Calculated properties

At the PBEsol+DMFT level, LaRhSi₂ in Cmcm, no. 63 shows a Sommerfeld constant of 5.228 mJ/(mol K²).

At the PBEsol+DMFT level, Ta5NbCN2 in P3m1 shows a Sommerfeld constant of 9.549 mJ/(mol K²).

At the PBEsol+DMFT level, the (1 1 0) face of ordered Hf₀.₈Ti₀.₂N in I4/m, no. 87 (10.0 Å film) shows a Sommerfeld constant of 1.792 mJ/(mol K²).

According to PBEsol+DMFT, SrNi2B2N in I4/mmm (on the lattice of SrRh2B2N) has a Sommerfeld constant of 8.148 mJ/(mol K²).

According to PBEsol+DMFT, NbHf5C6 in P-3m1 has a Sommerfeld constant of 7.24 mJ/(mol K²).

According to PBEsol+DMFT, MnGe in P2₁3, no. 198 has a Sommerfeld constant of 33.42 mJ/(mol K²). Measurements on it find a Sommerfeld coefficient of 16 mJ/(mol K²).

According to PBEsol+DMFT, Cr₃CN in Cmcm, no. 63 has a Sommerfeld constant of 15.790 mJ/(mol K²).

According to PBEsol+DMFT, Mn₅Ir₄ in I4/mmm, no. 139 (at 6 GPa) (remark: not the ground state) has a Sommerfeld constant of 65.223 mJ/(mol K²).

According to PBEsol+DMFT, LaNi₂SiN in Cmcm, no. 63 has a Sommerfeld constant of 4.980 mJ/(mol K²).

According to PBEsol+DMFT, Mo₂BSi in P6₃/mmc, no. 194 has a Sommerfeld constant of 4.252 mJ/(mol K²).

At the PBEsol+DMFT level, MoAlO₂ in R3̄m, no. 166 (at 4 GPa) shows a Sommerfeld constant of 3.116 mJ/(mol K²).

At the PBEsol+DMFT level, GeV₂S₄Se₂ in P3̄m1, no. 164 shows a Sommerfeld constant of 36.162 mJ/(mol K²).

According to PBEsol+DMFT, the (100) surface of HfNbAu in P4/nmm (5.1 Å film) has a Sommerfeld constant of 8.979 mJ/(mol K²).

According to PBEsol+DMFT, NiCo₆Ge in P6̄m2, no. 187 (+0.75% biaxial strain in the (0001) plane) has a Sommerfeld constant of 91.44 mJ/(mol K²).

At the PBEsol+DMFT level, W2VMoS2Te5Se in P1 (remark: doubtful: the k-mesh, or the interpolation on it, may be too coarse) shows a Sommerfeld constant of 20.75 mJ/(mol K²).

At the PBEsol+DMFT level, LaNi₂As₂ in P3̄m1, no. 164 shows a Sommerfeld constant of 10.175 mJ/(mol K²).

At the PBEsol+DMFT level, FeGe₂ in I4/mcm, no. 140 (at 3 GPa) shows a Sommerfeld constant of 29.376 mJ/(mol K²).

At the PBEsol+DMFT level, Ni₂In in Fd3̄m, no. 227 shows a Sommerfeld constant of 17.349 mJ/(mol K²).

At the PBEsol+DMFT level, the (1 1 0) face of RhPtNi₂ in P4mm, no. 99 (3.8 Å film) shows a Sommerfeld constant of 37.836 mJ/(mol K²).

According to PBEsol+DMFT, the (101̄1) face of Co₅Te₆ in R3̄, no. 148 (5.4 Å film) has a Sommerfeld constant of 32.41 mJ/(mol K²).

At the PBEsol+DMFT level, B19 VPt in Pmma shows a Sommerfeld constant of 6.512 mJ/(mol K²).

At the PBEsol+DMFT level, ScMoN₂ in R3̄m, no. 166 shows a Sommerfeld constant of 4.096 mJ/(mol K²).

According to PBEsol+DMFT, RbMoTeO6 in P-31c has a Sommerfeld constant of 8.163 mJ/(mol K²).

At the PBEsol+DMFT level, 3R-AgNiO2 in R-3m shows a Sommerfeld constant of 34.836 mJ/(mol K²).

According to PBEsol+DMFT, VAg in Pmma, no. 51 has a Sommerfeld constant of 7.272 mJ/(mol K²).

According to PBEsol+DMFT, ZrMo₂Te₆ in P3̄1m, no. 162 has a Sommerfeld constant of 16.200 mJ/(mol K²).

At the PBEsol+DMFT level, ordered Nb₃Mo₀.₂₅W₀.₇₅ in I4/mmm, no. 139 (+1% biaxial strain in the (001) plane, other dimensions held) shows a Sommerfeld constant of 11.916 mJ/(mol K²).

According to PBEsol+DMFT, CrIr₃ in Pm3̄m, no. 221 (+2% uniaxial strain along [111]) has a Sommerfeld constant of 18.900 mJ/(mol K²).

According to PBEsol+DMFT, VMnGa in I4mm, no. 107 has a Sommerfeld constant of 14.196 mJ/(mol K²).

According to PBEsol+DMFT, the (010) surface of YScFe2CGe2 in Cm (3.9 Å film) has a Sommerfeld constant of 15.120 mJ/(mol K²).

At the PBEsol+DMFT level, V2Ni10AsP in I4/mmm shows a Sommerfeld constant of 79.24 mJ/(mol K²).

According to PBEsol+DMFT, the (0 0 1) face of SrCuO₄ in P1̄, no. 2 (12.2 Å film) has a Sommerfeld constant of 6.006 mJ/(mol K²).